| Compound | Symmetry | Case | Functional | Volume [Å³ per atom] | expt. |
|---|---|---|---|---|---|
| orthorhombic SrCuCo2F8 | Cmmm, #65 | - | MACE-MPA-0 (machine-learned potential) | 14.4 | - |
| Ca3CdBr6Cl2 | C2/m | - | r2SCAN+rVV10 | 29.9 | - |
| Ba2TaO4 | P4/mmm | - | r²SCAN | 16.0 | - |
| monoclinic C8H2F4S4 | C2/m, #12 | under 4.5 GPa pressure | r2SCAN+D4 | 13.3 | - |
| orthorhombic Mn2Fe3Ga3 | Pmmm, #47 | - | r²SCAN | 12.9 | - |
| HfZrSnC | P-6m2 | - | r²SCAN | 17.7 | - |
| orthorhombic Y2Au3Ge | Pmm2, #25 | - | GGA-PBEsol | 20.5 | - |
| monoclinic TiSn3SSe7 | Pm, #6 | -1.6% (001) biaxial strain | r2SCAN+D3(BJ) | 24.5 | - |
| beta-dimolybdenum nitride | - | under uniaxial strain of +0.8% in the [110] direction | MACE-MPA-0 (machine-learned potential) | 12.3 | unstrained Mo2N (I41/amd): volume = 11.76 Å³/atom (diffraction) |
| tetragonal Sr6MgIn | I4/mmm, #139 | - | r²SCAN | 45.4 | - |
| monoclinic HfVSi2O7 | C2, #5 | under 3 GPa pressure | BEEF-vdW | 11.7 | - |
| HfZrMo4O16 | C2 | at 10 GPa | SevenNet-0 (machine-learned potential) | 12.3 | - |
| rhombohedral Zn3Al3N5 | R3m, #160 | - | HSE06 | 11.0 | - |
| monoclinic ErSbO4 | P21/c, #14 | - | r²SCAN | 12.2 | - |
| AgNiInF6 | P-31c | - | r2SCAN+U | 14.5 | - |
| orthorhombic Cd2MgSe3 | Imm2, #44 | - | LDA | 26.5 | - |